Computed values

| compound | symmetry | case | theory | result | experimental value |
|---|---|---|---|---|---|
| Ni2Pt3 | No. 65 | double counting: fixed, bands: pbesol, kelvin: 600 | PBEsol+DMFT at 600 K with a fixed double counting, paramagnetic | DMFT spectral gap in the paramagnetic state 0.0 eV; effective mass enhancement from dynamical mean-field theory 1.60; γ_DMFT per f.u. 33.9 mJ/(mol K²); largest long-lived local moment of the paramagnet along a single axis from dynamical mean-field theory 0.38 μB; maximum root-mean-square z component of the instantaneous local moment in DMFT 1.07 μB | - |
| TaMn2AlC2 | P63/mmc | double counting: fixed, bands: r2scan, kelvin: 600 | r²SCAN+DMFT at 600 K with a fixed double counting, paramagnetic | DMFT spectral gap in the paramagnetic state 0.0 eV; largest long-lived local moment of the paramagnet along a single axis from dynamical mean-field theory 0.95 μB; maximum root-mean-square z component of the instantaneous local moment in DMFT 2.12 μB | - |
| CoMnScSi2 | No. 129 | double counting: fixed, bands: pbesol, kelvin: 600 | PBEsol+DMFT at 600 K with a fixed double counting, paramagnetic | DMFT spectral gap in the paramagnetic state 0.0 eV; long-lived local magnetic moment (DMFT) 1.93 μB; DMFT local moment μ_loc (instantaneous) 2.61 μB | - |
| Mn5Ge | Cmmm | - | r²SCAN+DMFT at 600 K with a fixed double counting, paramagnetic | DMFT spectral gap in the paramagnetic state 0.0 eV; maximum root-mean-square z component of the instantaneous local moment in DMFT 3.19 μB; largest long-lived local moment of the paramagnet along a single axis from dynamical mean-field theory 2.80 μB | - |
| V7Mn8Si | R3m | - | PBEsol+DMFT at 600 K with a fixed double counting, paramagnetic | DMFT spectral gap in the paramagnetic state 0.0 eV; maximum root-mean-square z component of the instantaneous local moment in DMFT 3.38 μB; largest long-lived local moment of the paramagnet along a single axis from dynamical mean-field theory 3.07 μB | - |
| cubic perovskite SrCoO3 | Pm-3m | double counting: following, bands: r2scan, kelvin: 600 | r²SCAN+DMFT at 600 K, paramagnetic | DMFT spectral gap in the paramagnetic state 0.0 eV; long-lived local magnetic moment (DMFT) 0.90 μB; DMFT local moment μ_loc (instantaneous) 1.55 μB | - |
| N4NaTi2V | No. 166 | double counting: fixed, bands: r2scan, kelvin: 600 | r²SCAN+DMFT at 600 K with a fixed double counting, paramagnetic | DMFT spectral gap in the paramagnetic state 0.0 eV; largest long-lived local moment of the paramagnet along a single axis from dynamical mean-field theory 0.42 μB; maximum root-mean-square z component of the instantaneous local moment in DMFT 1.79 μB | - |
| Co5Ni | No. 189 | double counting: fixed, bands: r2scan, kelvin: 300 | r²SCAN+DMFT at 300 K with a fixed double counting, paramagnetic | DMFT spectral gap in the paramagnetic state 0.0 eV; largest long-lived local moment of the paramagnet along a single axis from dynamical mean-field theory 0.50 μB; maximum root-mean-square z component of the instantaneous local moment in DMFT 1.56 μB | - |
| Al4Mn3Si2 | No. 5 | - | PBEsol+DMFT at 600 K with a fixed double counting, paramagnetic | DMFT spectral gap in the paramagnetic state 0.0 eV; effective mass enhancement from dynamical mean-field theory 1.73; γ_DMFT per f.u. 52.9 mJ/(mol K²); maximum root-mean-square z component of the instantaneous local moment in DMFT 2.11 μB; largest long-lived local moment of the paramagnet along a single axis from dynamical mean-field theory 0.91 μB | - |
| AlMnSi | No. 129 | double counting: fixed, bands: r2scan, kelvin: 600 | r²SCAN+DMFT at 600 K with a fixed double counting, paramagnetic | DMFT spectral gap in the paramagnetic state 0.0 eV; largest long-lived local moment of the paramagnet along a single axis from dynamical mean-field theory 1.60 μB; maximum root-mean-square z component of the instantaneous local moment in DMFT 2.33 μB | - |
| Co2FePt3 | No. 65 | double counting: fixed, bands: pbesol, kelvin: 600 | PBEsol+DMFT at 600 K with a fixed double counting, paramagnetic | DMFT spectral gap in the paramagnetic state 0.0 eV; largest long-lived local moment of the paramagnet along a single axis from dynamical mean-field theory 2.75 μB; maximum root-mean-square z component of the instantaneous local moment in DMFT 2.93 μB | - |
| Ti2Nb7MoTe12S4 | P-6m2 | double counting: fixed, bands: r2scan, kelvin: 600 | r²SCAN+DMFT at 600 K with a fixed double counting, paramagnetic | DMFT spectral gap in the paramagnetic state 0.0 eV; largest long-lived local moment of the paramagnet along a single axis from dynamical mean-field theory 0.96 μB; maximum root-mean-square z component of the instantaneous local moment in DMFT 1.79 μB | - |
| BeCr2S4 | No. 227 | double counting: following, kelvin: 600 | r²SCAN+DMFT at 600 K, paramagnetic | DMFT spectral gap in the paramagnetic state 1.5 eV; largest long-lived local moment of the paramagnet along a single axis from dynamical mean-field theory 3.02 μB; maximum root-mean-square z component of the instantaneous local moment in DMFT 3.23 μB | - |
| Sc3Ir4Zn | P4/mmm | - | PBEsol+DMFT at 600 K with a fixed double counting, paramagnetic | DMFT spectral gap in the paramagnetic state 0.0 eV; effective mass enhancement from dynamical mean-field theory 1.06; γ_DMFT per f.u. 5.8 mJ/(mol K²); maximum root-mean-square z component of the instantaneous local moment in DMFT 1.26 μB; largest long-lived local moment of the paramagnet along a single axis from dynamical mean-field theory 0.06 μB | - |
| SiTi7 | No. 229 | double counting: fixed, bands: pbesol, kelvin: 600 | PBEsol+DMFT at 600 K with a fixed double counting, paramagnetic | DMFT spectral gap in the paramagnetic state 0.0 eV; effective mass enhancement from dynamical mean-field theory 1.33; γ_DMFT per f.u. 44.2 mJ/(mol K²); largest long-lived local moment of the paramagnet along a single axis from dynamical mean-field theory 0.38 μB; maximum root-mean-square z component of the instantaneous local moment in DMFT 1.70 μB | - |
| AsRuV | No. 189 | double counting: fixed, bands: pbesol, kelvin: 600 | PBEsol+DMFT at 600 K with a fixed double counting, paramagnetic | DMFT spectral gap in the paramagnetic state 0.0 eV; effective mass enhancement from dynamical mean-field theory 2.31; γ_DMFT per f.u. 36.8 mJ/(mol K²); largest long-lived local moment of the paramagnet along a single axis from dynamical mean-field theory 1.22 μB; maximum root-mean-square z component of the instantaneous local moment in DMFT 2.20 μB | - |
| Co2FeGa | Fm-3m | - | r²SCAN+DMFT at 600 K with a fixed double counting, paramagnetic | DMFT spectral gap in the paramagnetic state 0.0 eV; maximum root-mean-square z component of the instantaneous local moment in DMFT 2.82 μB; largest long-lived local moment of the paramagnet along a single axis from dynamical mean-field theory 2.61 μB | band gap = 0 eV (metallic, no gap) |
| AsCo2 | No. 38 | - | r²SCAN+DMFT at 600 K with a fixed double counting, paramagnetic | DMFT spectral gap in the paramagnetic state 0.0 eV; maximum root-mean-square z component of the instantaneous local moment in DMFT 1.51 μB; largest long-lived local moment of the paramagnet along a single axis from dynamical mean-field theory 0.64 μB | - |
| Ba2NbMoO6 | Pm-3m | double counting: fixed, bands: r2scan, kelvin: 600 | r²SCAN+DMFT at 600 K with a fixed double counting, paramagnetic | DMFT spectral gap in the paramagnetic state 0.0 eV; largest long-lived local moment of the paramagnet along a single axis from dynamical mean-field theory 1.85 μB; maximum root-mean-square z component of the instantaneous local moment in DMFT 2.36 μB | - |
| FeS | Fmmm | double counting: fixed, bands: r2scan, kelvin: 600 | r²SCAN+DMFT at 600 K with a fixed double counting, paramagnetic | DMFT spectral gap in the paramagnetic state 0.0 eV; largest long-lived local moment of the paramagnet along a single axis from dynamical mean-field theory 2.10 μB; maximum root-mean-square z component of the instantaneous local moment in DMFT 2.57 μB | FeS (hexagonal troilite, P-62c): band gap = 0.04 eV |
| L10 MnGa | P4/mmm | - | PBEsol+DMFT at 600 K with a fixed double counting, paramagnetic | DMFT spectral gap in the paramagnetic state 0.0 eV; maximum root-mean-square z component of the instantaneous local moment in DMFT 3.22 μB; largest long-lived local moment of the paramagnet along a single axis from dynamical mean-field theory 2.90 μB | - |
| Co9NbTa2 | No. 166 | - | r²SCAN+DMFT at 600 K with a fixed double counting, paramagnetic | DMFT spectral gap in the paramagnetic state 0.0 eV; effective mass enhancement from dynamical mean-field theory 1.43; maximum root-mean-square z component of the instantaneous local moment in DMFT 1.72 μB; largest long-lived local moment of the paramagnet along a single axis from dynamical mean-field theory 0.21 μB | - |
| CdCo2Zr2 | No. 127 | double counting: fixed, bands: r2scan, kelvin: 600 | r²SCAN+DMFT at 600 K with a fixed double counting, paramagnetic | DMFT spectral gap in the paramagnetic state 0.0 eV; effective mass enhancement from dynamical mean-field theory 1.29; γ_DMFT per f.u. 14.2 mJ/(mol K²); largest long-lived local moment of the paramagnet along a single axis from dynamical mean-field theory 0.24 μB; maximum root-mean-square z component of the instantaneous local moment in DMFT 1.40 μB | - |
| Cr2Rh3 | Cmcm | double counting: fixed, bands: pbesol, kelvin: 300 | PBEsol+DMFT at 300 K with a fixed double counting, paramagnetic | DMFT spectral gap in the paramagnetic state 0.0 eV; effective mass enhancement from dynamical mean-field theory 1.91; γ_DMFT per f.u. 24.8 mJ/(mol K²); largest long-lived local moment of the paramagnet along a single axis from dynamical mean-field theory 0.75 μB; maximum root-mean-square z component of the instantaneous local moment in DMFT 2.46 μB | - |
| Co3Ge2Mn | No. 164 | - | r²SCAN+DMFT at 600 K with a fixed double counting, paramagnetic | DMFT spectral gap in the paramagnetic state 0.0 eV; maximum root-mean-square z component of the instantaneous local moment in DMFT 3.57 μB; long-lived local magnetic moment (DMFT) 3.38 μB | - |
| Ga3Mg2Ru | No. 194 | - | PBEsol+DMFT at 600 K with a fixed double counting, paramagnetic | DMFT spectral gap in the paramagnetic state 0.0 eV; effective mass enhancement from dynamical mean-field theory 1.07; γ_DMFT per f.u. 11.4 mJ/(mol K²); DMFT local moment μ_loc (instantaneous) 1.397 μB; long-lived local magnetic moment (DMFT) 0.13 μB | - |
| CdSe4Ti2 | No. 227 | double counting: fixed, bands: pbesol, kelvin: 600 | PBEsol+DMFT at 600 K with a fixed double counting, paramagnetic | DMFT spectral gap in the paramagnetic state 0.0 eV; effective mass enhancement from dynamical mean-field theory 2.13; γ_DMFT per f.u. 52.3 mJ/(mol K²); largest long-lived local moment of the paramagnet along a single axis from dynamical mean-field theory 0.78 μB; maximum root-mean-square z component of the instantaneous local moment in DMFT 1.57 μB | - |
| V2Pd4Cu | Immm | double counting: fixed, bands: pbesol, kelvin: 600 | PBEsol+DMFT at 600 K with a fixed double counting, paramagnetic | DMFT spectral gap in the paramagnetic state 0.0 eV; effective mass enhancement from dynamical mean-field theory 1.64; γ_DMFT per f.u. 25.5 mJ/(mol K²); largest long-lived local moment of the paramagnet along a single axis from dynamical mean-field theory 0.92 μB; maximum root-mean-square z component of the instantaneous local moment in DMFT 2.17 μB | - |
| B6Fe12La | No. 166 | - | r²SCAN+DMFT at 600 K with a fixed double counting, paramagnetic | DMFT spectral gap in the paramagnetic state 0.0 eV; maximum root-mean-square z component of the instantaneous local moment in DMFT 1.99 μB; largest long-lived local moment of the paramagnet along a single axis from dynamical mean-field theory 0.86 μB | - |